First-principles data

## cubic Ba2YPdO6 (space group Fm-3m)
MACE-MPA-0 (machine-learned potential) results
remark: without LO-TO splitting
highest Γ-point phonon frequency: 628 cm-1

## rhombohedral BaNiBr6 (space group R-3m)
GGA-PBEsol results
remark: without LO-TO splitting
highest Γ-point phonon frequency: 257 cm-1

## rhombohedral Pb2CdSnTe4 (space group R-3m)
GGA-PBEsol results
remark: without LO-TO splitting
highest Γ-point phonon frequency: 130 cm-1

## cubic Ag2O (silver(I) oxide) (space group Fm-3m)
GGA-PBEsol results
remark: without LO-TO splitting
highest Γ-point phonon frequency: 109 cm-1
lab value: Ag2O (Pn-3m): highest zone-centre phonon = 540 cm⁻¹ (powder, 300 K, far-infrared absorption)

## tetragonal InMnSn (space group P4/nmm)
r²SCAN results
remark: without LO-TO splitting
highest Γ-point phonon frequency: 187 cm-1

## orthorhombic BeCd2O3 (space group Imm2)
MACE-MPA-0+D3(BJ) (machine-learned potential) results
remark: without LO-TO splitting
highest Γ-point phonon frequency: 726 cm-1

## monoclinic GeSiSe3 (space group C2/m)
r2SCAN+D4 results
remark: without LO-TO splitting
highest Γ-point phonon frequency: 494 cm-1

## B19 MoIr (space group Pmma), -2% biaxial strain in the (001) plane
HSE results
remark: without LO-TO splitting
highest Γ-point phonon frequency: 229 cm-1

## α-sodium vanadyl phosphate
r2SCAN+U results
remark: without LO-TO splitting
highest Γ-point phonon frequency: 1132 cm-1

## ZrWO4 (space group Pc)
GGA-PBEsol results
remark: without LO-TO splitting
highest Γ-point phonon frequency: 694 cm-1

## PdGaO2 (space group R-3m)
SevenNet-0 (machine-learned potential) results
remark: without LO-TO splitting
highest Γ-point phonon frequency: 637 cm-1

## tetragonal WNi6Zn (space group P4/mmm), (001) in-plane biaxial strain of -1%
GGA-PBEsol results
remark: without LO-TO splitting
highest Γ-point phonon frequency: 289 cm-1

## rhombohedral La6CrO12 (space group R-3)
r²SCAN results
remark: has imaginary modes; without LO-TO splitting
highest Γ-point phonon frequency: 649 cm-1

## TiTa2Pt (space group Ama2)
GGA-PBEsol results
remark: without LO-TO splitting
highest Γ-point phonon frequency: 350 cm-1

## NaBiTi2O6 (space group C2/c)
GGA-PBEsol results
remark: without LO-TO splitting
highest Γ-point phonon frequency: 859 cm-1

## SrB6 (space group Pm-3m)
r²SCAN results
remark: without LO-TO splitting
highest Γ-point phonon frequency: 1215 cm-1